Compound & Space group & Theory & Remark & Result & measured \\
\hline
KNaNiF5 & Pmmm & r²SCAN+U & - & largest atomic moment 0.90 μB; magnetisation 0.00 T; lead of parallel spins over the best other order -89 meV per magnetic atom & - \\
CePt2Sn2 & P4/nmm & PBE & - & largest atomic moment 0.93 μB; magnetisation 0.00 T; size of the spin polarisation at Fermi level 0.0 %; lead of parallel spins over the best other order -9 meV per magnetic atom & - \\
Co$_{2}$BeSi (cobalt beryllium silicide) & P2$_{1}$, no. 4 & r2SCAN & the magnetic order is undecided & largest atomic moment 0.81 μB; magnetisation 0.29 T; size of the spin polarisation at Fermi level 13 %; lead of parallel spins over the best other order 3.6 meV per magnetic atom & - \\
CoFe2TcO6 & Pna21 & r²SCAN+U & - & largest atomic moment 3.79 μB; magnetisation 0.43 T; lead of parallel spins over the best other order -224 meV per magnetic atom & - \\
ZrCrP (zirconium chromium phosphide) & I4/mmm, no. 139 & r2SCAN & - & largest atomic moment 2.52 μB; magnetisation 0.00 T; size of the spin polarisation at Fermi level 0.0 %; lead of parallel spins over the best other order -245.8 meV per magnetic atom & - \\
NaFeAs (sodium iron arsenide) & P4/nmm, no. 129 & r2SCAN & - & largest atomic moment 2.96 μB; magnetisation 0.00 T & ordered moment = 0.28 μB (powder, for Fe, 23Na NMR lineshape at low temperature) \\
O3-CrKO$_{2}$ & - & r2SCAN & - & largest atomic moment 2.44 μB; magnetisation 0.00 T; lead of parallel spins over the best other order -11 meV per magnetic atom & - \\
Hf$_{9}$Re$_{4}$Fe intermetallic & P6$_{3}$/mmc, no. 194 & r2SCAN & the magnetic order is undecided & largest atomic moment 0.31 μB; magnetisation 0.00 T; size of the spin polarisation at Fermi level 0.0 %; lead of parallel spins over the best other order 0.0 meV per magnetic atom & - \\
BaFeBO4 & P31c & r²SCAN+U & - & largest atomic moment 3.74 μB; magnetisation 0.00 T; lead of parallel spins over the best other order -11.5 meV per magnetic atom & - \\
Mn$_{6}$FeAlSi$_{2}$ (manganese iron aluminum silicide) & P2$_{1}$, no. 4 & r2SCAN & the magnetic order is undecided & largest atomic moment 3.41 μB; magnetisation 0.35 T; size of the spin polarisation at Fermi level 13 % & - \\
LiNi$_{2}$MnO$_{4}$ (lithium nickel manganese oxide) & Cmce, no. 64 & r²SCAN+U & - & largest atomic moment 3.41 μB; magnetisation 0.65 T; lead of parallel spins over the best other order -77 meV per magnetic atom & - \\
Mn4Pd9O26 & Pnnm & r²SCAN+U & - & largest atomic moment 2.55 μB; magnetisation 0.00 T; lead of parallel spins over the best other order -2 meV per magnetic atom & - \\